DFT results

According to DFT-PBEsol, ordered CuGa0.5Al0.5 (space group C2/m) (remark: without LO-TO splitting) has a top zone-centre optical mode of 300 cm⁻¹.
According to DFT (r2SCAN), CdAs2 (cadmium diarsenide) (space group I4_122) (-0.75% uniaxial strain along [110]) (remark: without LO-TO splitting) has a top zone-centre optical mode of 256 cm⁻¹.
At the EAM (force field) level, AlCu2Pt (space group F-43m) (remark: without LO-TO splitting) shows a top zone-centre optical mode of 287 cm⁻¹.
At the hybrid DFT (HSE06) level, As2BGa (space group R3m) (at 7.5 GPa) (remark: without LO-TO splitting) shows a top zone-centre optical mode of 700 cm⁻¹.
According to DFT (r2SCAN), SrOs2O6 (space group P-31m) (remark: doubtful: differences from other cells or methods may come from unequal k-meshes, smearings or other settings; without LO-TO splitting) has a top zone-centre optical mode of 671 cm⁻¹.
According to SevenNet-0 (machine-learned potential), Al5Bi4In2P3 (space group R3m) (remark: without LO-TO splitting) has a top zone-centre optical mode of 437 cm⁻¹.
According to PET-MAD-S 1.6 (machine-learned potential), BeBi4Si2Zn (space group I-4) (remark: without LO-TO splitting) has a top zone-centre optical mode of 424 cm⁻¹.
At the DFT (r2SCAN) level, F5In3O2 (space group Pnma) (remark: without LO-TO splitting) shows a top zone-centre optical mode of 626 cm⁻¹.
According to r2SCAN+rVV10, As2Se3 (arsenic triselenide) (space group P-3m1) (remark: without LO-TO splitting) has a top zone-centre optical mode of 257 cm⁻¹.
According to SevenNet-0 (machine-learned potential), SrRuP (space group P4/nmm) (remark: without LO-TO splitting) has a top zone-centre optical mode of 345 cm⁻¹.
According to r2SCAN+rVV10, SnSbBS4 (space group P21) (remark: without LO-TO splitting) has a top zone-centre optical mode of 906 cm⁻¹.
According to DFT (r2SCAN), AgZnAsO4 (space group I-4) (remark: without LO-TO splitting) has a top zone-centre optical mode of 831 cm⁻¹.
At the r2SCAN+D4 level, AgInMg2S4 (space group I-42m) (remark: without LO-TO splitting) shows a top zone-centre optical mode of 351 cm⁻¹.
At the DFT-PBEsol level, AlF5KRb (space group Pmmm) (+4.5% shear strain between [010] and [100]) (remark: without LO-TO splitting) shows a top zone-centre optical mode of 621 cm⁻¹.
According to MACE-MPA-0 (machine-learned potential), MgO2Sr (space group P4/mmm) (remark: without LO-TO splitting) has a top zone-centre optical mode of 454 cm⁻¹.
At the PET-OMat-S (machine-learned potential) level, Li2MgS4Si (space group I-42m) (remark: without LO-TO splitting) shows a top zone-centre optical mode of 511 cm⁻¹.
According to PET-OMat-S (machine-learned potential), ordered Mg1.5Zn0.5IrSi (space group P3m1) (remark: without LO-TO splitting) has a top zone-centre optical mode of 364 cm⁻¹.
According to DFT (r2SCAN), HfS2 (hafnium disulfide) (space group P2_1/m) (remark: without LO-TO splitting) has a top zone-centre optical mode of 361 cm⁻¹. In experiments on HfS2 (1T, P-3m1), the highest zone-centre phonon is 340.2 cm⁻¹ (300 K, Raman scattering).
According to PET-MAD-S 1.6 (machine-learned potential), Al2GaGeLa2 (space group P-6m2) (remark: without LO-TO splitting) has a top zone-centre optical mode of 322 cm⁻¹.
At the DFT-PBEsol level, CeRbS2 (space group R-3m) (+2.4% uniaxial strain along [1-100], other dimensions held) (remark: without LO-TO splitting) shows a top zone-centre optical mode of 236 cm⁻¹.
At the SevenNet-l3i5 (machine-learned potential) level, InSTi2 (space group R3m) (remark: without LO-TO splitting) shows a top zone-centre optical mode of 384 cm⁻¹.
At the PET-OMat-S (machine-learned potential) level, HgPd6Pt (space group P4/mmm) (remark: without LO-TO splitting) shows a top zone-centre optical mode of 194 cm⁻¹.
According to HISS, KLiMg3O4 (space group Cm) (remark: without LO-TO splitting) has a top zone-centre optical mode of 677 cm⁻¹.
At the SevenNet-l3i5 (machine-learned potential) level, Ag2F7Zn2 (space group C2/m) (remark: doubtful: it relaxed to a cell whose proportions differ from the given one's by over 8%; without LO-TO splitting) shows a top zone-centre optical mode of 497 cm⁻¹.
At the DFT-PBEsol level, VIrGe (space group F-43m) (remark: without LO-TO splitting) shows a top zone-centre optical mode of 235 cm⁻¹.
According to DFT (r2SCAN), As3Au2Ba3Pt (space group R32) (remark: without LO-TO splitting) has a top zone-centre optical mode of 200 cm⁻¹.
According to HSE06+D3(BJ), BiF12MgSb (space group P1) (remark: without LO-TO splitting) has a top zone-centre optical mode of 709 cm⁻¹.
According to PET-OMat-S (machine-learned potential), PdSbSr (space group P-6m2) (remark: without LO-TO splitting) has a top zone-centre optical mode of 180 cm⁻¹.
According to hybrid DFT (HSE06), D022 VNi3 (space group I4/mmm) (+1.5% biaxial strain in the (001) plane, other dimensions held) (remark: without LO-TO splitting) has a top zone-centre optical mode of 266 cm⁻¹.
According to MACE-MPA-0 (machine-learned potential), Ba4SiP (space group P4/mmm) (remark: without LO-TO splitting) has a top zone-centre optical mode of 172 cm⁻¹.
At the DFT (r2SCAN) level, Pb3Se4Sn (space group C2/m) (remark: without LO-TO splitting) shows a top zone-centre optical mode of 144 cm⁻¹.
According to rVV10, C10H10Br2N2 (space group P-1) (at 1 GPa) (remark: without LO-TO splitting) has a top zone-centre optical mode of 3149 cm⁻¹.